[r2SCAN+SOC] Fe7Co (Immm): Co orbital magnetic moment (spin quantization axis along a) = 0.064 μB, m_orb(Co) for M ∥ b = 0.061 μB
[r2SCAN] TaVB (Pnma): absolute value of the nuclear quadrupole coupling constant of vanadium = 1.63 MHz, highest V NQR frequency = 0.344 MHz, B-site Vzz = -0.30 ×10²¹ V/m², asymmetry parameter η of the B EFG tensor = 0.49, absolute value of the nuclear quadrupole coupling constant of boron = 0.298 MHz, highest B NQR frequency = 0.155 MHz
[PET-OMAD-S (machine-learned potential)] NiO (nickelous oxide) (P42/mmc, no. 131): second-order elastic constant C44 = 45.60 GPa, highest Γ-point phonon frequency of the simulation cell = 668.8 cm⁻¹, Poisson's ratio from the Hill-averaged bulk and shear moduli = 0.374, polycrystalline longitudinal sound velocity = 6.528 km s⁻¹, polycrystalline transverse sound velocity = 2.928 km s⁻¹, θD from the mean sound velocity = 463.9 K; vs measured: NiO (Fm-3m): longitudinal speed of sound = 6.6 km/s (293 K), transverse speed of sound = 3.68 km/s (293 K); NiO (NaCl type, Fm-3m): Debye temperature = 578 K (from elastic constants); NiO (R-3m): Poisson's ratio = 0.28 (single crystal, 298 K, Voigt-Reuss-Hill average of measured pseudocubic elastic constants)
[r2SCAN] La2Y3SbO8I2 (I4mm, no. 107): hole eff. mass (directional harmonic avg.) = 2.698 mₑ, energy relative to the composition-weighted average of LaY2O4I and LaSb2O4I in their P4/mmm forms = -36.29 meV/atom